Simulation summary

Al3PAs2 (space group P3m1) | PET-OMAD-S (machine-learned potential) | softest optical mode frequency at q = 0 (negative if unstable) 59.95 cm-1 | isotropically averaged linear thermal expansion coefficient (TEC) at 300 K 3.571 ×10⁻⁶ K⁻¹ | linear thermal expansion coefficient perpendicular to the c axis at 300 K 4.163 ×10⁻⁶ K⁻¹ | αc at 300 K 2.387 ×10⁻⁶ K⁻¹ | mean Gruneisen parameter ⟨γ⟩ (300 K) 0.473 | constant-pressure heat capacity (Cp) at 300 K 130.50 J/(mol K)
alpha-cristobalite GeO2 (space group P41212) | DFT (PBEsol) | softest optical mode frequency at q = 0 (negative if unstable) 71.29 cm-1 | constant-pressure heat capacity (Cp) at 300 K 53.73 J/(mol K) | S_298.15 60.69 J/(mol K); vs expt.: GeO2 (phase not stated): heat capacity = 52.1 J/(mol K) (298 K), standard entropy = 13.21 cal/(mol K) (298 K)
O3-sodium cobalt oxide (NaCoO2) (space group #166) | PET-OMAD-S (machine-learned potential) | softest optical mode frequency at q = 0 (negative if unstable) 195.8 cm-1 | isotropically averaged linear thermal expansion coefficient (TEC) at 300 K 8.710 ×10⁻⁶ K⁻¹ | linear thermal expansion coefficient perpendicular to the c axis at 300 K 0.067 ×10⁻⁶ K⁻¹ | αc at 300 K 26.00 ×10⁻⁶ K⁻¹ | mean Gruneisen parameter ⟨γ⟩ (300 K) 1.162 | constant-pressure heat capacity (Cp) at 300 K 75.72 J/(mol K); vs expt.: linear thermal expansion coefficient = 17.1 10⁻⁶/K (O3-type layered, powder, along c, 300 K, temperature-dependent synchrotron XRD), linear thermal expansion coefficient = 9.8 10⁻⁶/K (O3-type layered, powder, in the basal plane, 300 K, temperature-dependent synchrotron XRD)
rutile-type osmium(IV) oxide (OsO2), under 2.5 GPa pressure | PET-OMAD-S (machine-learned potential) | softest optical mode frequency at q = 0 (negative if unstable) 155.4 cm-1 | isotropically averaged linear thermal expansion coefficient (TEC) at 300 K 1.907 ×10⁻⁶ K⁻¹ | mean Gruneisen parameter ⟨γ⟩ (300 K) 0.585 | constant-pressure heat capacity (Cp) at 300 K 53.79 J/(mol K) | S_298.15 52.38 J/(mol K); vs expt.: OsO2 (P42/mnm) at ambient pressure: heat capacity = 13.646 cal/(mol K) (298 K), standard entropy = 49.8 J/(mol K) (298.15 K); OsO2 (rutile, P42/mnm) at ambient pressure: linear thermal expansion coefficient = 2.1 10⁻⁶/K (in the basal plane, 298 K)
m-lanthanum orthoniobate (LaNbO4), under 4 GPa pressure | PET-OMAD-S (machine-learned potential) | softest optical mode frequency at q = 0 (negative if unstable) 72.52 cm-1 | isotropically averaged linear thermal expansion coefficient (TEC) at 300 K 5.474 ×10⁻⁶ K⁻¹ | mean Gruneisen parameter ⟨γ⟩ (300 K) 0.760 | constant-pressure heat capacity (Cp) at 300 K 119.46 J/(mol K) | S_298.15 133.62 J/(mol K); vs expt.: LaNbO4 (fergusonite, C2/c): linear thermal expansion coefficient = 14 10⁻⁶/K (298 to 773 K, undoped, on cooling, dilatometry)
lithium hydrogen fluoride (LiHF2) (space group #166) | DFT (PBEsol) | softest optical mode frequency at q = 0 (negative if unstable) 158.9 cm-1 | isotropically averaged linear thermal expansion coefficient (TEC) at 300 K 33.98 ×10⁻⁶ K⁻¹ | linear thermal expansion coefficient perpendicular to the c axis at 300 K 45.80 ×10⁻⁶ K⁻¹ | αc at 300 K 10.34 ×10⁻⁶ K⁻¹ | mean Gruneisen parameter ⟨γ⟩ (300 K) 1.493 | constant-pressure heat capacity (Cp) at 300 K 67.28 J/(mol K); vs expt.: heat capacity = 16.77 cal/(mol K) (298 K)
InAl3Sb4 (space group #215) | DFT (PBEsol) | softest optical mode frequency at q = 0 (negative if unstable) 46.36 cm-1 | isotropically averaged linear thermal expansion coefficient (TEC) at 300 K 4.281 ×10⁻⁶ K⁻¹ | mean Gruneisen parameter ⟨γ⟩ (300 K) 0.520 | constant-pressure heat capacity (Cp) at 300 K 185.68 J/(mol K) | S_298.15 288.16 J/(mol K)
GaAlSb2 (space group #122) | PET-OMAD-S (machine-learned potential) | softest optical mode frequency at q = 0 (negative if unstable) 59.57 cm-1 | isotropically averaged linear thermal expansion coefficient (TEC) at 300 K 5.615 ×10⁻⁶ K⁻¹ | mean Gruneisen parameter ⟨γ⟩ (300 K) 0.606 | constant-pressure heat capacity (Cp) at 300 K 93.48 J/(mol K) | S_298.15 144.64 J/(mol K)
ScAu2Al (space group #225) | DFT (PBEsol) | softest optical mode frequency at q = 0 (negative if unstable) 68.78 cm-1 | isotropically averaged linear thermal expansion coefficient (TEC) at 300 K 15.10 ×10⁻⁶ K⁻¹ | mean Gruneisen parameter ⟨γ⟩ (300 K) 2.568 | constant-pressure heat capacity (Cp) at 300 K 99.68 J/(mol K) | S_298.15 173.88 J/(mol K)
rhombohedral Bi (space group R-3m), at 1 GPa | DFT (PBEsol) | softest optical mode frequency at q = 0 (negative if unstable) 63.29 cm-1 | isotropically averaged linear thermal expansion coefficient (TEC) at 300 K 8.042 ×10⁻⁶ K⁻¹ | mean Gruneisen parameter ⟨γ⟩ (300 K) 0.861 | constant-pressure heat capacity (Cp) at 300 K 24.99 J/(mol K) | S_298.15 55.18 J/(mol K); vs expt.: Bi (R-3m) at ambient pressure: linear thermal expansion coefficient = 13.45 10⁻⁶/K (290 to 373 K), Grüneisen parameter = 1.12 (from cV/beta extrapolated to 0 K), standard entropy = 56.7 J/(mol K) (298 K); Bi (α-As type, R-3m) at ambient pressure: heat capacity = 25.52 J/(mol K) (298 K)
TaW2 (space group #139) | DFT (PBEsol) | softest optical mode frequency at q = 0 (negative if unstable) 162.6 cm-1 | isotropically averaged linear thermal expansion coefficient (TEC) at 300 K 4.708 ×10⁻⁶ K⁻¹ | mean Gruneisen parameter ⟨γ⟩ (300 K) 1.645 | constant-pressure heat capacity (Cp) at 300 K 72.39 J/(mol K) | S_298.15 99.00 J/(mol K)
LaZn5 (space group P6/mmm) | DFT (PBEsol) | softest optical mode frequency at q = 0 (negative if unstable) 83.16 cm-1 | isotropically averaged linear thermal expansion coefficient (TEC) at 300 K 17.85 ×10⁻⁶ K⁻¹ | mean Gruneisen parameter ⟨γ⟩ (300 K) 1.928 | constant-pressure heat capacity (Cp) at 300 K 150.66 J/(mol K) | S_298.15 235.62 J/(mol K)
LiCu2Si (space group #225) | DFT (PBEsol) | softest optical mode frequency at q = 0 (negative if unstable) 139.3 cm-1 | isotropically averaged linear thermal expansion coefficient (TEC) at 300 K 17.54 ×10⁻⁶ K⁻¹ | mean Gruneisen parameter ⟨γ⟩ (300 K) 1.968 | constant-pressure heat capacity (Cp) at 300 K 90.16 J/(mol K) | S_298.15 108.00 J/(mol K)
hexagonal close-packed yttrium (Y) | DFT (PBEsol) | softest optical mode frequency at q = 0 (negative if unstable) 89.52 cm-1 | isotropically averaged linear thermal expansion coefficient (TEC) at 300 K 7.027 ×10⁻⁶ K⁻¹ | mean Gruneisen parameter ⟨γ⟩ (300 K) 0.654 | constant-pressure heat capacity (Cp) at 300 K 25.74 J/(mol K) | S_298.15 44.48 J/(mol K); vs expt.: linear thermal expansion coefficient = 10.8 10⁻⁶/K (mean coefficient), Grüneisen parameter = 1 (295 K, from tabulated expansion), heat capacity = 26.4 J/(mol K) (298 K), standard entropy = 44.4 J/(mol K) (298.15 K, evaluated compilation)
ScRh3B (space group Pm-3m) | PET-OMAD-S (machine-learned potential) | softest optical mode frequency at q = 0 (negative if unstable) 133.7 cm-1 | isotropically averaged linear thermal expansion coefficient (TEC) at 300 K 8.557 ×10⁻⁶ K⁻¹ | mean Gruneisen parameter ⟨γ⟩ (300 K) 1.958 | constant-pressure heat capacity (Cp) at 300 K 108.30 J/(mol K) | S_298.15 140.05 J/(mol K)
calcite-type cadmium(II) carbonate (CdCO3) | PET-OMAD-S (machine-learned potential) | softest optical mode frequency at q = 0 (negative if unstable) 89.21 cm-1 | isotropically averaged linear thermal expansion coefficient (TEC) at 300 K 10.24 ×10⁻⁶ K⁻¹ | mean Gruneisen parameter ⟨γ⟩ (300 K) 1.208 | constant-pressure heat capacity (Cp) at 300 K 82.25 J/(mol K) | S_298.15 97.95 J/(mol K); vs expt.: linear thermal expansion coefficient = 22.7 10⁻⁶/K (otavite, along c, 293 to 593 K), heat capacity = 82.4 J/(mol K) (298 K), standard entropy = 25.2 cal/(mol K) (298 K)
InAlSb2 (space group #156) | PET-OMAD-S (machine-learned potential) | softest optical mode frequency at q = 0 (negative if unstable) 39.67 cm-1 | isotropically averaged linear thermal expansion coefficient (TEC) at 300 K 2.063 ×10⁻⁶ K⁻¹ | linear thermal expansion coefficient perpendicular to the c axis at 300 K 3.819 ×10⁻⁶ K⁻¹ | αc at 300 K -1.451 ×10⁻⁶ K⁻¹ | mean Gruneisen parameter ⟨γ⟩ (300 K) 0.231 | constant-pressure heat capacity (Cp) at 300 K 94.28 J/(mol K)
vanadium hemicarbide (V2C) (space group #164) | DFT (PBEsol) | softest optical mode frequency at q = 0 (negative if unstable) 227.2 cm-1 | isotropically averaged linear thermal expansion coefficient (TEC) at 300 K 4.946 ×10⁻⁶ K⁻¹ | linear thermal expansion coefficient perpendicular to the c axis at 300 K 5.708 ×10⁻⁶ K⁻¹ | αc at 300 K 3.422 ×10⁻⁶ K⁻¹ | mean Gruneisen parameter ⟨γ⟩ (300 K) 1.218 | constant-pressure heat capacity (Cp) at 300 K 55.56 J/(mol K); vs expt.: V2C (phase not stated): heat capacity = 55.9 J/(mol K) (298.15 K)
chalcopyrite LiGaTe2 (space group I-42d) | DFT (PBEsol) | softest optical mode frequency at q = 0 (negative if unstable) 41.82 cm-1 | isotropically averaged linear thermal expansion coefficient (TEC) at 300 K 9.252 ×10⁻⁶ K⁻¹ | mean Gruneisen parameter ⟨γ⟩ (300 K) 0.620 | constant-pressure heat capacity (Cp) at 300 K 93.48 J/(mol K) | S_298.15 154.04 J/(mol K); vs expt.: linear thermal expansion coefficient = 9.8 10⁻⁶/K (chalcopyrite, 303 to 563 K, variable-temperature powder XRD)
LaAgPb2 (space group P4/nmm) | PET-OMAD-S (machine-learned potential) | softest optical mode frequency at q = 0 (negative if unstable) 25.07 cm-1 | isotropically averaged linear thermal expansion coefficient (TEC) at 300 K 21.44 ×10⁻⁶ K⁻¹ | mean Gruneisen parameter ⟨γ⟩ (300 K) 2.145 | constant-pressure heat capacity (Cp) at 300 K 102.68 J/(mol K) | S_298.15 216.48 J/(mol K)
delafossite copper(I) gallium oxide (CuGaO2) (space group #166), under 20 GPa pressure | PET-OMAD-S (machine-learned potential) | softest optical mode frequency at q = 0 (negative if unstable) 108.0 cm-1 | isotropically averaged linear thermal expansion coefficient (TEC) at 300 K 3.700 ×10⁻⁶ K⁻¹ | linear thermal expansion coefficient perpendicular to the c axis at 300 K 6.808 ×10⁻⁶ K⁻¹ | αc at 300 K -2.515 ×10⁻⁶ K⁻¹ | mean Gruneisen parameter ⟨γ⟩ (300 K) 0.849 | constant-pressure heat capacity (Cp) at 300 K 73.52 J/(mol K)
wurtzite indium monophosphide (InP) | DFT (PBEsol) | softest optical mode frequency at q = 0 (negative if unstable) 52.01 cm-1 | isotropically averaged linear thermal expansion coefficient (TEC) at 300 K 4.217 ×10⁻⁶ K⁻¹ | linear thermal expansion coefficient perpendicular to the c axis at 300 K 4.124 ×10⁻⁶ K⁻¹ | αc at 300 K 4.405 ×10⁻⁶ K⁻¹ | mean Gruneisen parameter ⟨γ⟩ (300 K) 0.568 | constant-pressure heat capacity (Cp) at 300 K 45.32 J/(mol K); vs expt.: InP (F-43m): linear thermal expansion coefficient = 4.55 10⁻⁶/K, Grüneisen parameter = 0.6 (high-temperature value, thermal expansion), heat capacity = 45.8 J/(mol K); InP (cubic, F-43m): linear thermal expansion coefficient = 4.5 10⁻⁶/K; InP (zincblende, F-43m): linear thermal expansion coefficient = 4.5 10⁻⁶/K (298 K)
CdZnSe2 (space group #156) | PET-OMAD-S (machine-learned potential) | softest optical mode frequency at q = 0 (negative if unstable) 41.24 cm-1 | isotropically averaged linear thermal expansion coefficient (TEC) at 300 K 6.847 ×10⁻⁶ K⁻¹ | linear thermal expansion coefficient perpendicular to the c axis at 300 K 11.13 ×10⁻⁶ K⁻¹ | αc at 300 K -1.715 ×10⁻⁶ K⁻¹ | mean Gruneisen parameter ⟨γ⟩ (300 K) 0.715 | constant-pressure heat capacity (Cp) at 300 K 96.04 J/(mol K)
RbLiS (space group #129) | DFT (PBEsol) | softest optical mode frequency at q = 0 (negative if unstable) 74.99 cm-1 | isotropically averaged linear thermal expansion coefficient (TEC) at 300 K 27.60 ×10⁻⁶ K⁻¹ | linear thermal expansion coefficient perpendicular to the c axis at 300 K 28.74 ×10⁻⁶ K⁻¹ | αc at 300 K 25.31 ×10⁻⁶ K⁻¹ | mean Gruneisen parameter ⟨γ⟩ (300 K) 1.347 | constant-pressure heat capacity (Cp) at 300 K 70.86 J/(mol K)